AgScO2 (silver scandium oxide) (P6_3/mmc, hexagonal) by DFT (PBEsol) → lowest optical phonon at the zone centre (negative if imaginary) 38.06 cm⁻¹, mean lattice thermal conductivity at 300 K 20.04 W/(m K), lattice thermal conductivity across the c axis at 300 K 16.61 W/(m K), lattice thermal conductivity along the c axis at 300 K 26.90 W/(m K), mean lattice thermal conductivity at 300 K with a single isotope of each element 20.12 W/(m K)
rock-salt ScN (Fm-3m), +1.5% biaxial strain in the (001) plane by WC → lowest optical phonon at the zone centre (negative if imaginary) 258.7 cm⁻¹
TaNbC (tantalum niobium carbide) (P3m1, trigonal) by PET-OMat-S (machine-learned potential) → lowest optical phonon at the zone centre (negative if imaginary) 140.0 cm⁻¹
ordered Mg0.5Cd0.5S (P3m1, trigonal), uniaxially strained by +1.5% along [0001] by DFT (PBEsol) → lowest optical phonon at the zone centre (negative if imaginary) 60.10 cm⁻¹, mean lattice thermal conductivity at 300 K 12.49 W/(m K), lattice thermal conductivity across the c axis at 300 K 13.65 W/(m K), lattice thermal conductivity along the c axis at 300 K 10.17 W/(m K), mean lattice thermal conductivity at 300 K with a single isotope of each element 12.91 W/(m K)
ordered Ga0.5Al0.5N (P3m1, trigonal), (0001) biaxial strain, ε = +2% by DFT (PBEsol) → lowest optical phonon at the zone centre (negative if imaginary) 186.6 cm⁻¹, mean lattice thermal conductivity at 300 K 138.0 W/(m K), lattice thermal conductivity across the c axis at 300 K 155.2 W/(m K), lattice thermal conductivity along the c axis at 300 K 103.5 W/(m K), mean lattice thermal conductivity at 300 K with a single isotope of each element 145.3 W/(m K)
KTaO3 (Pm-3m), at 20 GPa by DFT (PBEsol) → lowest optical phonon at the zone centre (negative if imaginary) 131.5 cm⁻¹
Ru-Rh compound RuRh (R-3m, rhombohedral) by MACE-MPA-0 (machine-learned potential) → lowest optical phonon at the zone centre (negative if imaginary) 105.4 cm⁻¹
NaN3 (sodium nitride) (R-3m, rhombohedral), R3m before relaxation by DFT (PBEsol) → lowest optical phonon at the zone centre (negative if imaginary) 123.8 cm⁻¹
cubic CdSe (F-43m, cubic), (111) biaxial strain, ε = +2.4% by DFT (PBEsol) → lowest optical phonon at the zone centre (negative if imaginary) 158.8 cm⁻¹, mean lattice thermal conductivity at 300 K 8.721 W/(m K), lattice thermal conductivity across the c axis at 300 K 8.881 W/(m K), lattice thermal conductivity along the c axis at 300 K 8.400 W/(m K), mean lattice thermal conductivity at 300 K with a single isotope of each element 8.973 W/(m K) [measured: unstrained CdSe (P63mc): thermal conductivity = 4.53 W/(m K) (295 K); unstrained CdSe (hexagonal, point group 6mm, P63mc): thermal conductivity = 6.2 W/(m K) (single crystal, in the basal plane, 293 K), thermal conductivity = 6.9 W/(m K) (single crystal, along c, 293 K)]
La-Ru-Ga compound LaRuGa (P4/nmm, tetragonal) by PET-MAD-S 1.6 (machine-learned potential) → lowest optical phonon at the zone centre (negative if imaginary) 70.89 cm⁻¹
ordered Zr0.5Ti0.5N (P-6m2, hexagonal) by DFT (PBEsol) → lowest optical phonon at the zone centre (negative if imaginary) 212.2 cm⁻¹, resistivity from phonons at 300 K (in the basal plane) 23.80 μΩ cm, resistivity from phonons at 300 K (along c) 9.457 μΩ cm, electron-phonon coupling constant λ 0.313, electrons' mean free path at 300 K 9.938 nm
ScAuGe (scandium gold germanide) (F-43m, cubic) by DFT (PBEsol) → lowest optical phonon at the zone centre (negative if imaginary) 167.4 cm⁻¹, mean lattice thermal conductivity at 300 K 14.89 W/(m K), mean lattice thermal conductivity at 300 K with a single isotope of each element 15.00 W/(m K)
BeCdSSe (P3m1) by DFT (PBEsol) → lowest optical phonon at the zone centre (negative if imaginary) 72.50 cm⁻¹
TaP (tantalum phosphide) (P-6m2, hexagonal), under biaxial strain of +2.4% in the (0001) plane, other dimensions fixed by PET-OMat-S (machine-learned potential) → lowest optical phonon at the zone centre (negative if imaginary) 310.8 cm⁻¹
ordered Sc0.25Ga0.25Al0.5N (P-42m, tetragonal) by PW91 → lowest optical phonon at the zone centre (negative if imaginary) 206.2 cm⁻¹
HfSiSe (P4/nmm, tetragonal), (001) biaxial strain, ε = -2% by DFT (r2SCAN) (remark: doubtful: it relaxed to a cell whose proportions differ from the given one's by over 8%) → lowest optical phonon at the zone centre (negative if imaginary) 77.88 cm⁻¹
W-Ta-Cu-Al compound WTaCuAl5 (P4/mmm, tetragonal) by DFT (PBEsol) → lowest optical phonon at the zone centre (negative if imaginary) 43.78 cm⁻¹, resistivity from phonons at 300 K (in the basal plane) 61.44 μΩ cm, resistivity from phonons at 300 K (along c) 83.32 μΩ cm, electron-phonon coupling constant λ 0.371, electrons' mean free path at 300 K 4.441 nm
W-Ir-Ag compound WIr2Ag (P4/mmm, tetragonal) by DFT (PBEsol) → lowest optical phonon at the zone centre (negative if imaginary) 99.92 cm⁻¹, resistivity from phonons at 300 K (in the basal plane) 13.11 μΩ cm, resistivity from phonons at 300 K (along c) 23.12 μΩ cm, electron-phonon coupling constant λ 0.647, electrons' mean free path at 300 K 4.827 nm
hcp Zn (P63/mmc), at 4 GPa by DFT (r2SCAN) → lowest optical phonon at the zone centre (negative if imaginary) 80.03 cm⁻¹
GaAl2P2Sb (P3m1, trigonal) by PET-OMat-S (machine-learned potential) → lowest optical phonon at the zone centre (negative if imaginary) 56.99 cm⁻¹
L12 TiZn3 by PET-OMat-S (machine-learned potential) → lowest optical phonon at the zone centre (negative if imaginary) 141.1 cm⁻¹
CuAu-ordered Ga0.5Al0.5As (P-4m2, tetragonal), (110) biaxial strain, ε = +2.4% by DFT (PBEsol) → lowest optical phonon at the zone centre (negative if imaginary) 82.77 cm⁻¹, mean lattice thermal conductivity at 300 K 32.46 W/(m K), lattice thermal conductivity across the c axis at 300 K 33.74 W/(m K), lattice thermal conductivity along the c axis at 300 K 29.91 W/(m K), mean lattice thermal conductivity at 300 K with a single isotope of each element 32.88 W/(m K) [measured: unstrained Ga0.5Al0.5As (alloy, F-43m): thermal conductivity = 11 W/(m K) (alloy)]
MoSeS (P-6m2, hexagonal) by PBE+D3(BJ) → lowest optical phonon at the zone centre (negative if imaginary) 22.62 cm⁻¹
NbSiC2 (P-4m2) by SevenNet-0 (machine-learned potential) → lowest optical phonon at the zone centre (negative if imaginary) 197.5 cm⁻¹
ordered Mg0.5Zn0.5O (R3m, rhombohedral) by PET-MAD-S 1.6 (machine-learned potential) → lowest optical phonon at the zone centre (negative if imaginary) 120.9 cm⁻¹
AlGa2As3 (aluminum gallium arsenide) (Cmc2_1, orthorhombic) by DFT (PBEsol) → lowest optical phonon at the zone centre (negative if imaginary) 56.77 cm⁻¹
zinc-blende ZnS (F-43m, cubic), (001) biaxial strain, ε = +1.2% by DFT (LDA) → lowest optical phonon at the zone centre (negative if imaginary) 288.6 cm⁻¹
Zn2SeTe (P-4m2), at 6 GPa by DFT (PBEsol) → lowest optical phonon at the zone centre (negative if imaginary) 50.62 cm⁻¹, mean lattice thermal conductivity at 300 K 10.75 W/(m K), lattice thermal conductivity across the c axis at 300 K 11.11 W/(m K), lattice thermal conductivity along the c axis at 300 K 10.02 W/(m K), mean lattice thermal conductivity at 300 K with a single isotope of each element 11.18 W/(m K)
Co-Cu compound Co7Cu (C2/m, monoclinic) by MEAM (force field) → lowest optical phonon at the zone centre (negative if imaginary) 133.1 cm⁻¹
Si2GeSn (Pmm2) by PET-OMAD-S (machine-learned potential) → lowest optical phonon at the zone centre (negative if imaginary) 69.67 cm⁻¹
ordered Ta0.5Nb0.5P (P-6m2, hexagonal) by MACE-MPA-0 (machine-learned potential) → lowest optical phonon at the zone centre (negative if imaginary) 109.4 cm⁻¹
Al4P3N (R3m, rhombohedral) by PET-MAD-S 1.6 (machine-learned potential) → lowest optical phonon at the zone centre (negative if imaginary) 94.49 cm⁻¹